r2SCAN+rVV10 with HSE06 band edges run on hexagonal MoTe2 (0001) with a ZnSiO3 (010) overlayer, fit 2 finished: valence offset (film less substrate) = -3.01 eV, conduction offset (film less substrate) = 1.34 eV
HSE06 run on Ag2In2TeS3 in C2 finished: computed least direct gap = 1.32 eV, computed band gap with spin-orbit coupling = 1.27 eV, computed least direct gap with spin-orbit coupling = 1.27 eV
r2SCAN run on ZrSiO4 in P6_3mc finished: volume = 23 Å³ per atom; vs observed: ZrSiO4 (I41/amd): volume 10.91 Å³/atom (diffraction)
Boltzmann equation in r2SCAN run on Ba5Co2N4 in P4/ncc, temperature: 300 (remark: without scattering by spins) finished: mean lattice thermal conductivity at 300 K by the Boltzmann equation in r2SCAN = 1.10 W/(m K), lattice thermal conductivity in its worst direction at 300 K by the Boltzmann equation in r2SCAN = 1.06 W/(m K), ratio of the best direction's lattice thermal conductivity to the worst's at 300 K by the Boltzmann equation in r2SCAN = 1.11
r2SCAN with HSE06 band edges run on rock-salt ScN in Fm-3m, interstitial H, in the growth that favours it most finished: formation energy with Fermi level in mid gap = 1.19 eV
HSEsol run on Ca2LaGa6 in P-31m, neutral gallium monovacancy (V_Ga), 54-atom cell finished: density of states within about 0.4 eV of the Fermi level = 0.399 states/eV per atom
PBEsol run on RbSr2Ca3 in P4/mmm (remark: doubtful) finished: Drude plasma energy (mean over directions) = 2.453 eV, Drude plasma energy (in the basal plane) = 2.627 eV, resistivity times mean free path, ρλ (in the basal plane) = 26.89 10⁻¹⁶ Ω m²
r2SCAN run on La2IrAg in Pnma finished: absorption of a small sphere in water (400 to 700 nm) = 16 μm²/μm³, absorption of a small sphere in water (700 to 1350 nm) = 7.0 μm²/μm³
r2SCAN+rVV10 run on RbPr2CuS4 in Cmcm finished: volume = 25 Å³ per atom
r2SCAN+U+rVV10 run on Mn(NH3)2Cl2 in C2/m finished: energy above hull = 0.0 meV/atom, density = 2.14 g/cm³
PBEsol run on GaAl3PAs3 in Cm finished: volume = 22 Å³ per atom
r2SCAN+rVV10 run on C6H6CdN10O2S in P-1, (010) surface, ending in H over half a plane of H and O, from the bulk band edges finished: surface ionization energy = 5.6 eV
r2SCAN shifted to the HSE06 gap run on AgCdF4 in I4/mcm finished: onset of direct absorption at 1 per μm = 3.13 eV, computed onset above band gap = 0.01 eV, onset of direct absorption at 10 per μm = 3.14 eV, direct absorption at 589 nm = 0.00 per μm, efficiency of an ideal solar cell 0.5 μm thick by direct absorption = 1.4 %
r2SCAN run on Zr2Au in I4/mmm, neutral gold monovacancy (V_Au), Au-rich finished: unrelaxed formation energy = 2.17 eV, change of net moment = 0.0 μB
r2SCAN+U+rVV10 run on MnS2O6F2 in P-3 finished: exfoliation energy = 11.7 meV/Å², exfoliation energy = 24 meV/atom, layer ionisation energy = 7.22 eV, layer electron affinity = 1.73 eV
r2SCAN shifted to the HSE06 gap run on TbZnB5O10 in P2_1/c finished: refractive index at long wavelengths = 1.74, electronic permittivity = 3.01, refractive index at 589 nm = 1.75, birefringence at long wavelengths = 0.031, birefringence at 589 nm = 0.033, Abbe number = 79